DFT results

Rb3ScO3 (C2/m, monoclinic) | r2SCAN | hole mass (along [101]): 7.9 m_e | hole mass (along b): 8.4 m_e | hole mass (at 3° from [10−1]): 16 m_e
TiPt2Al (P4/mmm, tetragonal), same cell size and shape as TiCu2Al | MACE-MPA-0 (machine-learned potential) | elastic constant C44: 154.1 GPa | Poisson's ratio (Hill average): 0.349 | longitudinal speed of sound in a polycrystal: 5.947 km/s | transverse speed of sound in a polycrystal: 2.866 km/s | elastic Debye temperature: 401.1 K
NiV2O6 (C2/m, monoclinic) | r2SCAN+U shifted to the HSE06 gap | refractive index at long wavelengths: 2.34 | electronic permittivity: 5.46 | refractive index at 589 nm: 2.45 | birefringence at long wavelengths: 0.256 | birefringence at 589 nm: 0.300 | Abbe number: 16
Ag2HgGeTe2Se2 (C2, monoclinic) | r2SCAN+rVV10 | formation energy: -0.15 eV per atom
H4MnO2Cl2 (C2/m, monoclinic), +3% strain along [001], no Poisson relaxation | PBEsol (remark: not the ground state) | largest spin moment on one atom: 4.466 μB | energy relative to the unstrained cell: 1.208 meV/atom | uniaxial stress, positive in tension: 1.324 GPa
HfSiO4 (I41/amd, tetragonal), oxygen 1s core state | HSE06 | binding energy from the valence band top: 527.12 eV
Ti3NbZn2 (P4/mmm, tetragonal) | r2SCAN | volume: 16.1 Å³ per atom
Co0.733Rh0.267Ga (Pm-3m, cubic), chemically disordered alloy | r2SCAN | volume: 12.2 Å³ per atom
CaRuO4 (Pbcn, orthorhombic), evaluated at temperature T = 300 K | r2SCAN | frequency below which heat is carried in 100 nm grains (50%): 70 cm-1 | frequency below which heat is carried in 100 nm grains (90%): 224 cm-1
Ca2AgO2(AsO4) (Cmc21, orthorhombic) | r2SCAN | hole mass (along a): 3.2 m_e | hole mass (along b): 3.5 m_e | hole mass (along c): 3.6 m_e
Ba2RhIrIn4 (Amm2) | r2SCAN | absorption of a small sphere in water (400 to 700 nm): 21 μm²/μm³ | absorption of a small sphere in water (700 to 1350 nm): 6.4 μm²/μm³
CdNi2F6 (P42/mnm, tetragonal) | HSE06 | calculated least direct gap: 5.34 eV
Zr2NiCu3Si4 (P-4m2, tetragonal) | r2SCAN | bulk modulus: 163 GPa
Cd2B2O5 (P-1, triclinic), vacancy on the B sublattice, Wyckoff position 2i (0.32, 0.87, 0.18), at the chemical potential limit that most favours the defect | r2SCAN with HSE06 band edges | formation energy with Fermi level at valence band top (charge +2): 1.36 eV | formation energy with Fermi level at valence band top (charge +1): 2.15 eV | formation energy with Fermi level at valence band top (charge 0): 3.40 eV | formation energy with Fermi level at valence band top (charge -1): 5.71 eV | formation energy with Fermi level at valence band top (charge -2): 8.92 eV | formation energy with Fermi level at valence band top (charge -3): 12.43 eV
Co2ZnGa2 (P4/mbm, tetragonal) | r2SCAN | mean Bader basin volume (Co): 12.6 Å³ | mean Bader basin volume (Zn): 13.2 Å³ | mean Bader basin volume (Ga): 13.1 Å³
orthorhombic perovskite SrZrO3 (Pnma, orthorhombic), Li dopant on a Sr site, at the chemical potential limit most favorable to the defect | r2SCAN with HSE06 band edges | formation energy with Fermi level at valence band top (charge +1): 1.62 eV | formation energy with Fermi level at valence band top (charge 0): 2.26 eV | formation energy with Fermi level at valence band top (charge -1): 3.11 eV
hexagonal LiZnSb, evaluated at temperature T = 300 K | r2SCAN | frequency below which heat is carried (50%): 47 cm-1 | frequency below which heat is carried (90%): 102 cm-1
Hf6BSb2 (P-62m, hexagonal) | r2SCAN | plasma frequency: 2.44 eV | rms Fermi velocity: 4.06 ×10⁵ m/s | resistivity times mean free path: 35.2 ×10⁻¹⁶ Ω m² | lowest plasma frequency: 1.18 eV | highest plasma frequency: 3.89 eV | resistivity times mean free path along best axis: 14.0 ×10⁻¹⁶ Ω m²
SrCuAlTe3 (P21/m) | r2SCAN+rVV10 | shear modulus: 25.4 GPa | Young's modulus: 64.0 GPa | Poisson ratio: 0.26 | density: 5.67 g/cm³ | hydrostatic bulk modulus: 43.1 GPa | universal anisotropy index: 0.49
CoNi8Rh4 (C2/m, monoclinic) | r2SCAN | elastic constant (C44): 148 GPa | elastic constant (C55): 94.6 GPa | elastic constant (C66): 137 GPa | elastic constant (C15): 30.2 GPa | elastic constant (C25): 10.9 GPa | elastic constant (C35): -35.7 GPa
Xe (Fm-3m, cubic), pressure: 2 GPa | LDA | hole mass (harmonic mean over directions): 0.970 m_e
LiVSi2O6 pyroxene | r2SCAN+U | volume: 10.4 Å³ per atom [lab value: volume 10.33 Å³/atom (diffraction)]
Na3Fe(SO4)3 (R-3, rhombohedral) | r2SCAN+U | energy above hull: 0.0 meV/atom | density: 2.91 g/cm³
Ba6RhAgAu (P-31c, trigonal) | r2SCAN | field gradient Vzz (Ba): -5.80 ×10²¹ V/m² | field gradient's asymmetry (Ba): 0.87 | quadrupole coupling size (Ba): 33.1 MHz | highest NQR line (Ba): 18.5 MHz | field gradient Vzz (Rh): 0.38 ×10²¹ V/m² | field gradient's asymmetry (Rh): 0.00
LiCuF5 (C2/c, monoclinic) | r2SCAN shifted to the HSE06 gap | refractive index at 589 nm (along b): 2.00 | refractive index at 589 nm (at 31° from c): 2.09 | refractive index at 589 nm (at 58° from a): 4.80
Ba2RuRhGe2 (P-4m2) | r2SCAN+rVV10 | volume: 25.9 Å³ per atom
vacancy-ordered double perovskite Rb2SeBr6 (Fm-3m, cubic), -1.2% uniaxial deformation along [111] | PBEsol (remark: doubtful) | mean electron effective mass: 0.33 electron masses
K3WO(SH)S3 (Pmn21, orthorhombic) | r2SCAN | powder d: 1.93 pm/V | largest d with pump and harmonic polarised alike: 3.48 pm/V | Miller ratio: 0.145 pm/V
Cr2Cu5Ga3 (R3m, rhombohedral) | r2SCAN | density: 7.77 g/cm³ | energy above competing phases: 97 meV/atom | cohesive energy: 3.51 eV/atom | states at Fermi level: 0.28 per eV per atom
BaLaAlS4 (P21/m) | HSE06 | electronic permittivity: 4.92 | refractive index: 2.22 | birefringence: 0.070 | reflectance below the gap: 0.143 | electronic polarisability: 24.3 Å³ per formula unit
GaAlSb2 (I-42d, tetragonal), Sb-on-Ga antisite | r2SCAN+rVV10 with HSE06 band edges | unpaired electrons (charge +2): 0.00 | unpaired electrons (charge +1): 1 | unpaired electrons (charge 0): 0.00 | unpaired electrons (charge -1): 1 | unpaired electrons (charge -2): 0.00
Cs2Ce2ScS6 (C2/m, monoclinic) | r2SCAN+rVV10 | nearest neighbours (Sc–S): 2.62 Å | nearest neighbours (Ce–S): 2.78 Å | nearest neighbours (Cs–S): 3.47 Å